composition, source, volume of the conventional unit cell [Å³]
"MnBi (P63/mmc, 4 atoms per cell, powder X-ray diffraction)", experimental, 97.36
"CdSe (P63mc, Z = 2)", experimental, 112.3
"Yb2O3 (Ia-3, Z = 16, diffraction)", experimental, 1134
"BH4C6SeN2Cl3 (C2/m, 68 atoms per cell, 296 K, diffraction)", experimental, 981.2
"CaCrF4 (KBrF4 type, I4/mcm, 24 atoms per cell)", experimental, 315.4
"CaCu3Ti4O12 (body-centred cubic CCTO structure, Im-3, 40 atoms per cell, ceramic, XRD)", experimental, 404.1
"UB12 (D2_f (UB12 type), Fm-3m, 52 atoms per cell)", experimental, 417.7
"MgCNi3 (cubic antiperovskite, Pm-3m, Z = 1, powder)", experimental, 55.13
"ZrC (Fm-3m, 8 atoms per cell, polycrystal, 97.3% dense, XRD with Si internal standard)", experimental, 103.6
"Ca3Sc2Ge3O12 (garnet, Ia-3d, Z = 8, single crystal, X-ray diffraction)", experimental, 1959
"ZnH8C6O4 (P-1, Z = 2, 120 K, diffraction)", experimental, 360.5
"HoSiIr (Pnma, Z = 4, diffraction)", experimental, 210.4
"Fe4P3H3O15 (C2/c, 100 atoms per cell, diffraction)", experimental, 1047
"Au2Pb (fcc, Fd-3m, Z = 8)", experimental, 496.8
"ZrRhSn (P-62c, 18 atoms per cell, X-ray diffraction)", experimental, 337
"NbMn2 (C14 Laves, MgZn2-type, P63/mmc, Z = 4, 300 K, single crystal XRD)", experimental, 165.6
"MnV2O6 (C2/m, 18 atoms per cell, diffraction)", experimental, 205
"CuH12C6O6 (P-1, 25 atoms per cell, 293 K, diffraction)", experimental, 212.9
"SiO2 (stishovite, P42/mnm, 6 atoms per cell)", experimental, 47.33
"RbHSO4 (P21/c, Z = 8, diffraction)", experimental, 842.1
"RbBiF6 (R-3, hexagonal axes, 24 atoms per cell, powder)", experimental, 406.2
"PrPdP (Ni2In type, P63/mmc, 6 atoms per cell)", experimental, 119.9
"Nb3Ga (Pm-3n, Z = 2, diffraction)", experimental, 137.7
"La2Sn2O7 (Fd-3m, Z = 8, single crystal, single-crystal X-ray diffraction)", experimental, 1229